Simulation summary

Calculations on heazlewoodite (Ni3S2) with PBEsol+DMFT at 600 K with a fixed double counting, paramagnetic yield a DMFT spectral gap in the paramagnetic state of 0.0 eV, a DMFT quasiparticle mass enhancement m*/mb of 1.50, a Sommerfeld coefficient γ per formula unit from DMFT of 7.6 mJ/(mol K²), a maximum DMFT instantaneous local moment √⟨m_z²⟩ of 1.04 μ_B and a maximum persistent local moment μ_loc (one Cartesian component, paramagnetic DMFT) of 0.10 μ_B. Measurements on it find a band gap of 0 eV (a metal, no gap) and a Sommerfeld coefficient of 8.1 mJ/(mol K²) (at low temperatures, by heat-pulse calorimetry). Calculations on Ag2 Au1 Ca2 [C2/m] with r²SCAN yield an energy above the convex hull of 46 meV atom⁻¹, a cohesive energy of 3.13 eV/atom, a DOS at the Fermi level of 0.40 per eV per atom, a γ_bare of 4.70 mJ/(mol K²), a volumetric mass density of 6.73 g/cm^3 and an energy of formation including the spin-orbit interaction of -0.465 eV/atom. Calculations on Ga1 Ti5 [Cmmm] (cell parameters taken from Ti5Sn) with PBEsol+DMFT yield a γ of 29.070 mJ/(mol K²). With r²SCAN, we obtain for Cs2TiGe3O9 [P63/m] a vibrational entropy at 50 K of 40 J/(mol K), a vibrational entropy at 100 K of 116 J/(mol K), a vibrational entropy at 200 K of 246 J/(mol K), a vibrational entropy at 298 K of 351 J/(mol K), a vibrational entropy at 600 K of 573 J/(mol K) and a vibrational entropy at 1000 K of 753 J/(mol K). With PBEsol+DMFT, we obtain for Al6 Co1 La1 [P4/mmm] a γ of 8.384 mJ/(mol K²). With r²SCAN, we obtain for Ni1 Pd6 Ti2 [Fmmm] an energy above the convex hull of 51 meV atom⁻¹, a cohesive energy of 4.83 eV/atom, a DOS at the Fermi level of 0.30 per eV per atom, a γ_bare of 6.39 mJ/(mol K²) and a volumetric mass density of 10.07 g/cm^3. With a learned potential, harmonic, on a structure that the potential relaxed and DFT didn't, we obtain for Hg1 Se1 [F-43m] an upper-to-lower edge frequency ratio of the lowest phonon band gap (machine-learning potential, 1 if no gap) of 1.31, a MLIP zero-point energy E_ZPE of 20.0 meV atom⁻¹ and a MLIP vibrational entropy S_vib at 298 K of 100.4 J/(mol K). In experiments on Hg1 Se1 (F-43m), the standard entropy is 99.035 J/(mol K) (sphalerite, 298 K). With r²SCAN, we obtain for Se8 Ta4 Ti1 [P63/mmc] an energy above the convex hull of 0.0 meV atom⁻¹, a cohesive energy of 5.41 eV/atom, a DOS at the Fermi level of 0.34 per eV per atom, a γ_bare of 10.4 mJ/(mol K²), a volumetric mass density of 8.56 g/cm^3 and an energy of formation including the spin-orbit interaction of -1.043 eV/atom. Calculations on SrAg2Se2 [P-3m1] with GGA-PBEsol yield an entropy S at T = 298.15 K of 227.75 J/(mol K). With PBEsol+DMFT, we obtain for the (11-20) surface of IrCo4Ni3 [P3m1] (3.8 Å film) a γ of 212.00 mJ/(mol K²). With PET-OMAD-S (machine-learned potential), we obtain for Cu [R-3m] an entropy S at T = 298.15 K of 31.90 J/(mol K). In experiments on Cu (cubic, Fm-3m), the standard entropy is 33 J/(mol K). Calculations on As4 La8 P1 Se3 [R-3m] with r²SCAN+rVV10 yield an energy above the convex hull of 6 meV atom⁻¹, a cohesive energy of 5.66 eV/atom, a DOS at the Fermi level of 0.35 per eV per atom, a γ_bare of 13.1 mJ/(mol K²) and a volumetric mass density of 6.08 g/cm^3. Calculations on Co5 Ir1 [P4/mmm] (-1.5% (001) biaxial strain) with PBEsol+DMFT yield a γ of 62.82 mJ/(mol K²). With r²SCAN, we obtain for Nd1 S2 [P21/c] a heat capacity at 50 K and constant volume of 18.3 J/(mol K), a heat capacity at 100 K and constant volume of 42.3 J/(mol K), a heat capacity at 200 K and constant volume of 62.7 J/(mol K), a heat capacity at 298 K and constant volume of 68.7 J/(mol K), a heat capacity at 600 K and constant volume of 73.2 J/(mol K) and a heat capacity at 1000 K and constant volume of 74.4 J/(mol K). With PBEsol+DMFT, we obtain for CsCl-type CoGa (+1.2% uniaxial strain parallel to [001]) a γ of 4.468 mJ/(mol K²). With r²SCAN, we obtain for Ge1 La2 Si2 [C2/m] an energy above the convex hull of 80 meV atom⁻¹, a cohesive energy of 4.95 eV/atom, a DOS at the Fermi level of 0.43 per eV per atom, a γ_bare of 5.10 mJ/(mol K²) and a volumetric mass density of 5.58 g/cm^3. With r²SCAN, we obtain for Ag1 Al1 La4 Zn2 [R-3m] an energy above the convex hull of 32 meV atom⁻¹, a cohesive energy of 3.46 eV/atom, a DOS at the Fermi level of 0.99 per eV per atom, a γ_bare of 18.64 mJ/(mol K²) and a volumetric mass density of 6.27 g/cm^3. With PBEsol+DMFT, we obtain for Co3 V2 [I4/mmm] (pressure: 16 GPa) a γ of 30.905 mJ/(mol K²). Calculations on Co2 Pt1 [P-3m1] with PBEsol+DMFT yield a γ of 53.91 mJ/(mol K²). Calculations on Ir1 Ti2 V1 [P4/mmm] with r²SCAN yield an energy above the convex hull of 37 meV atom⁻¹, a cohesive energy of 5.92 eV/atom, a DOS at the Fermi level of 0.85 per eV per atom, a γ_bare of 8.04 mJ/(mol K²), a volumetric mass density of 9.40 g/cm^3 and an energy of formation including the spin-orbit interaction of -0.630 eV/atom. With r²SCAN, we obtain for Cu6AuAl2 [P-1] an energy above the convex hull of 28 meV atom⁻¹, a cohesive energy of 3.95 eV/atom, a DOS at the Fermi level of 0.27 per eV per atom, a γ_bare of 5.76 mJ/(mol K²), a volumetric mass density of 9.15 g/cm^3 and an energy of formation including the spin-orbit interaction of -0.179 eV/atom. Calculations on Hf1 Ta3 V4 [Cmmm] with PBEsol+DMFT yield a γ of 54.808 mJ/(mol K²). Calculations on Ag1 In1 S1 Te1 [Cc] with r²SCAN+rVV10 yield a vibrational entropy at 50 K of 37.6 J/(mol K), a vibrational entropy at 100 K of 78.0 J/(mol K), a vibrational entropy at 200 K of 134.4 J/(mol K), a vibrational entropy at 298 K of 171.6 J/(mol K), a vibrational entropy at 600 K of 239.2 J/(mol K) and a vibrational entropy at 1000 K of 290.0 J/(mol K). Calculations on Cu7 S2 Se2 [Cmmm] with r²SCAN yield an energy above the convex hull of 72 meV atom⁻¹, a cohesive energy of 3.61 eV/atom, a DOS at the Fermi level of 0.52 per eV per atom, a γ_bare of 13.5 mJ/(mol K²) and a volumetric mass density of 6.33 g/cm^3.